At the r2SCAN linear response level, BiAlIrO$_6$ in P312 (transition: Néel) shows a Curie-Weiss temperature by linear response of -519 K.
At the GGA-PBEsol level, NbMoCo6 in P-6m2 shows a bulk modulus of 281 GPa.
According to isotropic Eliashberg theory in PBEsol, AlB$_3$ in R-3m has a superconducting temperature by isotropic Eliashberg theory of 13.2 K.
Experiment gives BiOCl (P4/nmm) a size of the birefringence of 0.03 (bismoclite, at 589 nm) and a refractive index of 2.15 (at 589 nm, 298 K). At the HSE06, of the electrons alone, at long wavelengths level, bismoclite (BiOCl) in P4/nmm shows a birefringence of 0.388 and a refractive index of 2.215.
At the r2SCAN, of the electrons alone, at long wavelengths level, Rb$_4$Ba$_5$W$_7$O$_{28}$ in P-4 shows a refractive index of 1.729 and a birefringence of 0.005.
At the r²SCAN level, Ti$_2$NbC$_2$N in I4mm shows a formation energy of -1.23 eV/atom.
According to r2SCAN+rVV10, CeMg2Si2-type BaPd$_2$As$_2$ has a width of the hyperbolic range of photon energy of 0.00 eV, a chroma C* of 6, a lightness L* of 69, a redness a* of -1, a yellowness b* of 6 and a least plasma energy over polarisations of 3.32 eV.
At the r2SCAN+D3(BJ) level, CaPb3 in Pm-3m (remark: doubtful) shows a density of states within about 0.2 eV of the Fermi level of 0.342 states/eV per atom and a mean Fermi velocity of 5.692 10⁵ m/s.
According to Boltzmann equation in PET-MAD, on a structure that the potential relaxed and DFT didn't, Li$_2$BeBrCl$_3$ in R-3 (temperature: 300) has a mean lattice thermal conductivity at 300 K by the Boltzmann equation in a learned potential of 0.44 W/(m K), a lattice thermal conductivity in its best direction at 300 K by the Boltzmann equation in a learned potential of 0.52 W/(m K), a lattice thermal conductivity in its worst direction at 300 K by the Boltzmann equation in a learned potential of 0.39 W/(m K), a ratio of the best direction's lattice thermal conductivity to the worst's at 300 K by the Boltzmann equation in a learned potential of 1.33, a mean lattice thermal conductivity with one isotope of each element at 300 K by the Boltzmann equation in a learned potential of 0.44 W/(m K) and a mean width of the phonons, as a share of their frequency, at 300 K by the Boltzmann equation in a learned potential of 7.3 %.
At the rev-vdW-DF2 level, a free-standing 2D crystal of Pb$_3$SO$_6$ in P2$_1$/m (1 monolayer) shows a calculated band gap of 2.75 eV.
Experimentally, TiO (Fm-3m) has a volume of 9.11 Å³/atom (diffraction). At the GGA-PBE level, TiO in P-6m2 shows a volume of 9.8 Å³/atom.
According to r2SCAN+rVV10, NaSnI$_3$ in R3c has a density of 4.44 g/cm³, an energy above competing phases of 29 meV/atom and a cohesive energy of 2.67 eV/atom.
Measurements on AlAs (F-43m) find a = 5.66 Å (zincblende, 291 K) and a density of 3.76 g/cm³ (zincblende, calculated from lattice parameter). According to GGA-PBEsol, zinc-blende AlAs in F-43m has a lattice constant a of 5.682 Å, a density of 3.690 g/cm³ and a mean distance to the nearest neighbour of 2.460 Å.
According to r²SCAN, CaMgPd in P-62m has a magnetic moment of 0.00 μB/atom.
At the AMSET (r2SCAN's bands fitted to HSE06's, with spin-orbit coupling) level, Li$_2$Zn$_2$Se$_3$ in R-3m (temperature: 300, bands: hse06, carriers: holes, doping: 19) shows a Seebeck coefficient with 10¹⁹ holes per cm³ at 300 K by AMSET of 259 μV/K.
According to PBEsol+DMFT at 600 K with a fixed double counting, paramagnetic, VNi4As2 in P42/mnm (double counting: fixed, kelvin: 600) has a paramagnet's gap by DMFT of 0.0 eV, a mass enhancement by DMFT of 2.5, an electronic heat capacity coefficient γ by DMFT, per formula unit of 37.4 mJ/(mol K²), a paramagnet's largest lasting local moment along one axis by DMFT of 2.0 μB and a largest instantaneous local moment along one axis by DMFT of 2.66 μB.
According to HSE, Mg$_3$SiO in Pm-3m has a formation energy of -1.04 eV/atom.
At the VASP (PBE+U) level, calcium in a 250 nm film of Ga$_{21}$In$_{15}$N$_{36}$ with a doping density of 3×10^16 cm^-3 shows a level above the valence edge of 0.4558 eV, an open-circuit voltage of 1.49 V and a log10 of the dark current of -26.2 A/cm².
At the r2SCAN+rVV10 level, GeSiC2 in P-6m2 (+0.75% shear strain between [11-20] and [0001]) shows an energy relative to the unstrained cell of 0.022 meV/atom and a shear stress of 0.058 GPa.
At the HSEsol level, Rb$_2$AgCuCl$_6$ in I4/mmm shows a calculated least direct gap of 0.51 eV, a density of 3.65 g/cm³ and an energy above competing phases of 23 meV/atom.
According to r²SCAN, Rh2ErLi in Fm-3m (remark: 4f moments left out) has a magnetic moment of 0.00 μB/atom.
At the r²SCAN level, MgAg$_6$Sn in Fm-3m shows a volume of 18.1 Å³/atom.
According to r2SCAN+rVV10, Ba4NI4F in I222 has a density of 5.01 g/cm³, an energy above competing phases of -6 meV/atom and a cohesive energy of 4.21 eV/atom.
According to r²SCAN, SrAg$_4$As$_2$ in R-3m has a volume of 21.0 Å³/atom.
At the r2SCAN+U level, KBaCo$_2$O$_4$ in I-4 shows a density of 4.96 g/cm³ and an energy above competing phases of 36 meV/atom.
According to GGA-PBE, alpha-Li$_2$O (ε$_{biax}$ = +2% in the (001) plane, all other strains zero) has a hole mass (harmonic mean over directions) of 1.323 m_e, an energy relative to the unstrained cell of 4.350 meV/atom and a mean in-plane stress, positive in tension of 3.956 GPa.
At the r2SCAN+rVV10 level, TlSnSbO6 in P42nm shows a magnetic moment of 0.00 μB/atom.
According to r2SCAN+rVV10, OsReAsS$_3$ in P2$_1$ has a volume of 16.1 Å³/atom.
According to PBEsol+DMFT at 600 K with a fixed double counting, paramagnetic, FePdP in Pnma (double counting: fixed, kelvin: 600) has a paramagnet's gap by DMFT of 0.0 eV, a mass enhancement by DMFT of 2.0, an electronic heat capacity coefficient γ by DMFT, per formula unit of 21.0 mJ/(mol K²), a paramagnet's largest lasting local moment along one axis by DMFT of 0.8 μB and a largest instantaneous local moment along one axis by DMFT of 1.82 μB.
When BN (F-43m) at ambient pressure is measured, the volume is 5.91 Å³/atom (diffraction). According to GGA-PBEsol, BN in F-43m (at 16 GPa) has a volume of 5.6 Å³/atom.
According to r²SCAN, HfTiGe$_2$Si$_2$ in F222 has a volume of 15.9 Å³/atom.
At the DFT-LDA level, CdPt in P-6m2 shows a density of states within about 0.2 eV of the Fermi level of 0.542 states/eV per atom and a mean Fermi velocity of 6.796 10⁵ m/s.